Compound; Symmetry; Method; Remark; Result; measured
Mn3O8Te2; No. 12; r²SCAN+U+rVV10; the magnetic order is undecided; "largest atomic magnetic moment 4.08 Bohr magnetons; magnetisation μ_0M 0.19 T; E(lowest non-FM order) − E(FM) -13 meV per magnetic atom"; -
Ni8CuF24; No. 1; r²SCAN; -; "largest atomic magnetic moment 1.50 Bohr magnetons; magnetisation μ_0M 0.29 T; E(lowest non-FM order) − E(FM) -3 meV per magnetic atom"; -
Fe3Mn; No. 123; r²SCAN; -; "largest atomic magnetic moment 3.18 Bohr magnetons; magnetisation μ_0M 0.00 T; magnitude of the spin polarization at the Fermi level 0.00 %; E(lowest non-FM order) − E(FM) -42 meV per magnetic atom"; -
YBa3N3; No. 160; r²SCAN; the magnetic order is undecided; "largest atomic magnetic moment 0.09 Bohr magnetons; magnetisation μ_0M 0.01 T; magnitude of the spin polarization at the Fermi level 68 %"; -
AlAuTi; No. 194; r²SCAN; -; "largest atomic magnetic moment 0.82 Bohr magnetons; E(lowest non-FM order) − E(FM) -15 meV per magnetic atom"; -
BiInNbTe5; P1; r²SCAN+rVV10; -; "largest atomic magnetic moment 0.50 Bohr magnetons; magnetisation μ_0M 0.00 T"; -
Ga2Zn2MnP4; No. 57; r²SCAN+rVV10; -; "largest atomic magnetic moment 3.83 Bohr magnetons; magnetisation μ_0M 0.00 T; E(lowest non-FM order) − E(FM) -29 meV per magnetic atom"; -
CoLa2N2; No. 139; r²SCAN; the magnetic order is undecided; "largest atomic magnetic moment 1.50 Bohr magnetons; magnetisation μ_0M 0.00 T; magnitude of the spin polarization at the Fermi level 0.00 %; E(lowest non-FM order) − E(FM) -1.2 meV per magnetic atom"; -
Co4WTaB2; No. 38; r²SCAN; -; "largest atomic magnetic moment 1.06 Bohr magnetons; magnetisation μ_0M 0.00 T; magnitude of the spin polarization at the Fermi level 0.00 %; E(lowest non-FM order) − E(FM) -38 meV per magnetic atom"; -
vanadyl molybdate (VMoO5); No. 85; r²SCAN+U+rVV10; -; "largest atomic magnetic moment 0.67 Bohr magnetons; magnetisation μ_0M 0.00 T; E(lowest non-FM order) − E(FM) -8 meV per magnetic atom"; ordered moment = 0.41 μB (for V, 2 K, neutron powder diffraction)
Al4Pd2Ni13Ta; No. 84; r²SCAN; -; "largest atomic magnetic moment 0.34 Bohr magnetons; magnetisation μ_0M 0.12 T; magnitude of the spin polarization at the Fermi level 74 %; E(lowest non-FM order) − E(FM) 7 meV per magnetic atom"; -
BaTi5GaN2; P4/mmm; r²SCAN; the magnetic order is undecided; "largest atomic magnetic moment 0.37 Bohr magnetons; magnetisation μ_0M 0.14 T; magnitude of the spin polarization at the Fermi level 12 %; E(lowest non-FM order) − E(FM) 5 meV per magnetic atom"; -
Hg3Rh5Fe2Mn2; No. 119; r²SCAN; the magnetic order is undecided; "largest atomic magnetic moment 3.78 Bohr magnetons; magnetisation μ_0M 0.00 T; magnitude of the spin polarization at the Fermi level 0.00 %; E(lowest non-FM order) − E(FM) -1 meV per magnetic atom"; -
Bi2Pb2Pd5CoSe4; No. 8; r²SCAN; the magnetic order is undecided; "largest atomic magnetic moment 1.44 Bohr magnetons; magnetisation μ_0M 0.00 T; magnitude of the spin polarization at the Fermi level 0.00 %; E(lowest non-FM order) − E(FM) -0.9 meV per magnetic atom"; -
CoFe14Tc; No. 65; r²SCAN; -; "largest atomic magnetic moment 2.84 Bohr magnetons; magnetisation μ_0M 2.34 T; magnitude of the spin polarization at the Fermi level 13 %; E(lowest non-FM order) − E(FM) 92 meV per magnetic atom"; -
MnTa2C; No. 194; r²SCAN; the magnetic order is undecided; "largest atomic magnetic moment 3.89 Bohr magnetons; magnetisation μ_0M 0.72 T; magnitude of the spin polarization at the Fermi level 34 %; E(lowest non-FM order) − E(FM) 4 meV per magnetic atom"; -